Simulation summary

Q: What does r2SCAN meta-GGA give for Ga4MgS7 (#31)?
A: The bulk modulus divided by modulus of rigidity is 1.41, the v_l is 4.25 km s⁻¹, the transverse speed of sound is 2.57 km s⁻¹, the average acoustic velocity is 2.84 km s⁻¹, the T_Debye is 294 K and the minimum lattice thermal conductivity is 0.63 W/(m K).

In experiments on TiPbO3 (P4mm), the Debye temperature is 337 K (polycrystal, calorimetric, specific heat).
Q: What does r2SCAN meta-GGA give for TiPbO3 (#13)?
A: The bulk modulus divided by modulus of rigidity is 1.90, the v_l is 3.73 km s⁻¹, the transverse speed of sound is 2.07 km s⁻¹, the average acoustic velocity is 2.31 km s⁻¹, the T_Debye is 267 K and the minimum lattice thermal conductivity is 0.66 W/(m K).

Q: What does r2SCAN+rVV10 give for Sr6Au2Ga (Fmmm) (remark: metallic, and in good metals electrons carry most of the heat)?
A: The bulk modulus divided by modulus of rigidity is 1.72, the v_l is 2.92 km s⁻¹, the transverse speed of sound is 1.67 km s⁻¹, the average acoustic velocity is 1.86 km s⁻¹, the T_Debye is 168 K and the minimum lattice thermal conductivity is 0.32 W/(m K).

Q: What does r2SCAN meta-GGA give for ZnRhLa3 (#69) (remark: metallic, and in good metals electrons carry most of the heat)?
A: The bulk modulus divided by modulus of rigidity is 5.81, the v_l is 2.96 km s⁻¹, the transverse speed of sound is 1.11 km s⁻¹, the average acoustic velocity is 1.26 km s⁻¹, the T_Debye is 125 K and the minimum lattice thermal conductivity is 0.32 W/(m K).